Computed values

KSnAs (P6_3mc) by HSE06+D3 -> theoretical band gap 1.17 eV [experimental value: band gap 0.65 eV (powder, diffuse reflectance)]
Na5W14O44 (P-1) by r2SCAN+U -> spin polarization P of the electric current 100 %
Y4InN2S (P-6m2) by r2SCAN -> number of electrons in occupied 2p states per N atom 4.1, occupied N 2p band center relative to the Fermi level -3.70 eV, number of electrons in occupied 3p states per S atom 4.7, occupied S 3p band center relative to the Fermi level -4.62 eV
Rb4PaNp3O12 (C2/m) by r2SCAN -> magnitude of the Np spin magnetic moment with spin-orbit coupling 1.66 μB, total spin magnetization with SOC 1.88 μB per formula unit